Calculated properties

Experimentally, Cr5Si3 (I4/mcm) has a = 9.17, c = 4.636 Å (tetragonal, X-ray diffraction).
Q: What does r2SCAN+D4 give for D8m Cr₅Si₃?
A: The lattice constant a is 9.133 Å and the lattice constant c is 4.615 Å.

Task: estimate the DFT-r2SCAN result for NbNiGe in P4/nmm.
Answer: lattice constant a 3.623 Å, lattice constant c 6.513 Å, density 8.711 g/cm³, mean distance to the nearest neighbour 2.466 Å and mean distance from Ge to its 4 nearest neighbours 2.366 Å

Q: What does DFT-r2SCAN give for AlB4N5 in I-4 (+3% biaxial strain in the (001) plane)?
A: The lattice constant a is 6.123 Å, the lattice constant c is 3.722 Å, the density is 3.338 g/cm³, the mean distance to the nearest neighbour is 1.621 Å, the shortest distance from B to its first shell of neighbours is 1.593 Å and the longest distance from B to its first shell of neighbours is 1.642 Å.

Q: What does DFT-r2SCAN give for Ag incorporated on the Mg sublattice (Ag_Mg) (site 1 of 2) in Mg₃HfAu₄ in P4/mmm (1/12 substitution)?
A: The lattice constant a is 3.233 Å, the lattice constant c is 13.75 Å, the mean distance from the doped site to its 8 nearest neighbours is 2.867 Å and the change in volume per atom is -0.106 %.

In the lab, CuS2C2O6F6 (P-1) shows a = 4.99 Å (synchrotron X-ray powder diffraction, on the paper's own axes).
Task: estimate the r2SCAN+D3(BJ) result for CuS₂C₂O₆F₆ in P1̄.
Answer: lattice constant a 4.728 Å, lattice constant b 4.870 Å, lattice constant c 10.52 Å, density 2.884 g/cm³ and mean distance to the nearest neighbour 1.427 Å

Task: estimate the DFT-HSE06 result for CsKI₂O₆ in Pm (ε_biax = +1.5% in the (001) plane).
Answer: lattice constant a 4.648 Å, lattice constant b 6.586 Å, lattice constant c 6.524 Å, density 4.341 g/cm³, mean distance to the nearest neighbour 2.050 Å and shortest distance from K to its first shell of neighbours 2.922 Å

Q: What does DFT-r2SCAN give for Cd incorporated on the Ga sublattice (Cd_Ga) in MgGa in P1̄ (1/16 substitution)?
A: The lattice constant a is 5.525 Å, the lattice constant b is 7.919 Å, the lattice constant c is 7.981 Å, the mean distance from the doped site to its 10 nearest neighbours is 2.926 Å and the change in volume per atom is 1.086 %.

In experiments on Fe4Al13 (C2/m), a = 15.495, b = 8.084, c = 12.491 Å (monoclinic, powder XRD, on the paper's own axes).
Task: estimate the rev-vdW-DF2 result for theta-Fe₄Al₁₃.
Answer: lattice constant a 15.373 Å, lattice constant b 8.005 Å, lattice constant c 12.395 Å and cell angle β 107.70 degrees

When CaVO3 (Pnma) is measured, b = 7.521 Å (on the paper's own axes) and the density is 4.291 g/cm³ (perovskite type, X-ray cell volume).
Task: estimate the DFT-r2SCAN result for orthorhombic CaVO₃.
Answer: lattice constant a 5.327 Å, lattice constant b 7.498 Å, lattice constant c 5.291 Å, density 4.369 g/cm³ and mean distance to the nearest neighbour 1.999 Å

Q: What does DFT-r2SCAN give for In₈Sn in I4/mmm?
A: The lattice constant a is 9.693 Å, the lattice constant c is 5.079 Å, the density is 7.219 g/cm³, the mean distance to the nearest neighbour is 3.225 Å and the shortest distance between two atoms is 3.217 Å.

Q: What does DFT-r2SCAN give for Nb incorporated on the Mo sublattice (Nb_Mo) in MoAl₁₂ in Im3̄ (1/4 substitution)?
A: The lattice constant a is 7.555 Å, the mean distance from the doped site to its 12 nearest neighbours is 2.737 Å and the change in volume per atom is 0.797 %.

Task: estimate the DFT-r2SCAN result for Sc incorporated on the Fe sublattice (Sc_Fe) in perovskite SrFeO₃ (1/7 substitution).
Answer: lattice constant a 3.857 Å, mean distance from the doped site to its 6 nearest neighbours 2.048 Å and change in volume per atom 2.383 %